Simulation summary

A15 Nb3Ir
functional: PET-OMAD-S (machine-learned potential)
ν_H: 0.318
longitudinal wave velocity of the polycrystalline aggregate: 5.227 km s⁻¹
aggregate shear-wave velocity V_S: 2.701 km s⁻¹
Θ_D (elastic): 352.0 K
experiment: Debye temperature = 377 K (calorimetric, specific heat)